DFT results

At the r²SCAN level, SrRu2O6 (C2/m, #12) shows a largest local moment of 1.27 Bohr magnetons, a net magnetization of 0.00 T and a min(E_non-FM) − E_FM of -112 meV per magnetic atom. Experiment gives SrRu2O6 (P-31m) an ordered moment of 1.471 μB (for Ru, 20 K, neutron powder diffraction).
According to r²SCAN, CrPu2VO6 (P21/c) has a largest local moment of 4.36 Bohr magnetons, a net magnetization of 0.91 T and a min(E_non-FM) − E_FM of -43 meV per magnetic atom.
At the BEEF-vdW level, Gd3O4Br (R-3m, #166) (remark: the magnetic order is undecided) shows a largest local moment of 6.76 Bohr magnetons, a net magnetization of 0.57 T and a min(E_non-FM) − E_FM of -4 meV per magnetic atom.
According to r²SCAN+U, Li4Ni3Fe4O11 (Cm, #8) has a largest local moment of 3.97 Bohr magnetons, a net magnetization of 0.00 T and a min(E_non-FM) − E_FM of -53 meV per magnetic atom.
According to r²SCAN, La2VTcO6 (P21/c) has a largest local moment of 1.78 Bohr magnetons, a net magnetization of 0.00 T and a min(E_non-FM) − E_FM of -209 meV per magnetic atom.
According to r²SCAN+U+rVV10, MnSnBr4 (P21212, #18) has a largest local moment of 4.54 Bohr magnetons, a net magnetization of 0.00 T and a min(E_non-FM) − E_FM of -14 meV per magnetic atom.
At the r²SCAN level, YFe2B2 (I4/mmm, #139) (remark: the magnetic order is undecided) shows a largest local moment of 1.70 Bohr magnetons, a net magnetization of 0.58 T, an abs(P(E_F)) of 5 % and a min(E_non-FM) − E_FM of 0.0 meV per magnetic atom.
At the r²SCAN level, SrCo2H6 (Pmma) shows a largest local moment of 1.39 Bohr magnetons, a net magnetization of 0.00 T, an abs(P(E_F)) of 0.0 % and a min(E_non-FM) − E_FM of -11 meV per magnetic atom.
According to PBE+U, FeSbO4 (Cm, #8) has a largest local moment of 3.91 Bohr magnetons, a net magnetization of 0.28 T and a min(E_non-FM) − E_FM of -96 meV per magnetic atom.
According to r²SCAN+rVV10, ThRuC6 (P6/mmm, #191) (remark: the magnetic order is undecided) has a largest local moment of 0.52 Bohr magnetons, a net magnetization of 0.07 T, an abs(P(E_F)) of 41 % and a min(E_non-FM) − E_FM of 0.4 meV per magnetic atom.
At the r²SCAN level, K6TiTe4 (P63mc, #186) (remark: the magnetic order is undecided) shows a largest local moment of 1.59 Bohr magnetons, a net magnetization of 0.05 T and a min(E_non-FM) − E_FM of 0.0 meV per magnetic atom.
According to r²SCAN, SrMnPF (P4/nmm, #129) has a largest local moment of 3.74 Bohr magnetons, a net magnetization of 0.00 T and a min(E_non-FM) − E_FM of -568 meV per magnetic atom.
At the r²SCAN level, Zr2Co3Ga (R-3m, #166) shows a largest local moment of 1.58 Bohr magnetons, a net magnetization of 0.00 T, an abs(P(E_F)) of 0.0 % and a min(E_non-FM) − E_FM of -5 meV per magnetic atom.
At the r²SCAN level, Li2CuNiO4 (I-4m2, #119) shows a largest local moment of 0.74 Bohr magnetons, a net magnetization of 0.00 T, an abs(P(E_F)) of 0.0 % and a min(E_non-FM) − E_FM of -46 meV per magnetic atom.
At the PBE level, Fe5Ir3 (Im-3m, #229) shows a largest local moment of 2.78 Bohr magnetons, a net magnetization of 0.00 T, an abs(P(E_F)) of 0.0 % and a min(E_non-FM) − E_FM of -5 meV per magnetic atom.
At the PBE level, NaCr3O6 (C2/c, #15) shows a largest local moment of 2.24 Bohr magnetons, a net magnetization of 0.00 T and a min(E_non-FM) − E_FM of -13 meV per magnetic atom.